Simulation summary

1. I4/mmm Y2BiO2(103) on I41/amd HfSiO4(110): r2SCAN+rVV10 shortest nearest-neighbour distance across the interface 1.91 Å, dipole-induced potential shift at the interface -0.70 eV
2. Ag3PS4 (space group No. 31): GW (G0W0 from r2SCAN) calculated bandgap energy 2.33 eV [observed: optical gap 2.43 eV (at room temperature, by diffuse reflectance)]
3. CuZrSnS4 (space group No. 74): r2SCAN atomic volume 21.1 Å3/atom
4. Sr2AgBiS4 (space group No. 10): r2SCAN+rVV10 (remark: has imaginary modes) largest imaginary phonon frequency -19 cm^-1, phonon cut-off frequency ν_max 287 cm^-1, highest zone-center longitudinal optical phonon frequency 283 cm^-1
5. SiAsSe (space group No. 52): r2SCAN+rVV10 shifted to the HSE06 gap a-axis refractive index at 589 nm 3.13, index of refraction along b at a wavelength of 589 nm 3.16, refractive index for 589 nm light polarised parallel to the c-axis 2.87
6. guanajuatite (Bi2Se3), +1.5% shear strain between [010] and [001]: r2SCAN mean nearest-neighbour (NN) spacing 2.767 Å, minimum first-shell distance around Se 2.714 Å, largest Se–ligand distance in the first coordination shell 3.241 Å
7. MnS2 (space group No. 166): rVV10 average DOS within approximately ±0.2 eV of the Fermi level 0.263 states/eV per atom, mean Fermi speed 1.936 10⁵ m/s, spin polarisation of the electronic states near the Fermi level -19.54 %, largest on-site spin moment 2.833 μB [observed: MnS2 (pyrite, Pa-3): ordered moment 5 μB (for Mn)]
8. VPtGa (space group P-62m): PBEsol atomic volume 14.1 Å3/atom
9. Ti2MnIr2ZnAl2 (space group No. 115): r2SCAN total DOS at the Fermi energy calculated with SOC 0.32 per eV per atom, atomization energy per atom with SOC 4.99 eV atom⁻¹
10. Ti5VMn4 (space group No. 123): r2SCAN unscreened plasma frequency 3.94 eV, rms band velocity at the Fermi level 2.93 ×10⁵ m/s, ρ0 × λ 9.82 ×10⁻¹⁶ Ω m², min. plasma freq. 2.33 eV, highest plasma frequency ωp in any direction 4.53 eV, product of resistivity and electron mean free path along the most favourable axis 7.43 ×10⁻¹⁶ Ω m²
11. Y4MnS7 (space group Cm): r2SCAN shifted to the HSE06 gap refractive index n (λ → ∞) 2.50, electronic dielectric constant 6.25, refractive index at a wavelength of 589 nm 2.68, birefringence in the long-wavelength limit 0.076, birefringence at 589 nm 0.066, photon energy hν at the 1 per micron onset of direct absorption 2.61 eV
12. Rb3LiMn2Br9 (space group P-3m1): HSE06 calculated Eg (one spin channel) 4.35 eV
13. layered perovskite La2Ti2O7 (space group No. 4): PBE calculated bandgap energy 2.95 eV [observed: band gap 3.8 eV (monoclinic perovskite)]
14. juangodoyite Na2Cu(CO3)2 (space group P21/c): r2SCAN (remark: the magnetic order is undecided) net spin moment 0.09 μB per atom
15. Ba6Ru3O12Cl2 (space group No. 164): HSE06 calculated smallest valence-to-conduction band separation at the same k-point 1.85 eV
16. PaCuSi (space group No. 194): HSE06 calculated bandgap energy 0.00 eV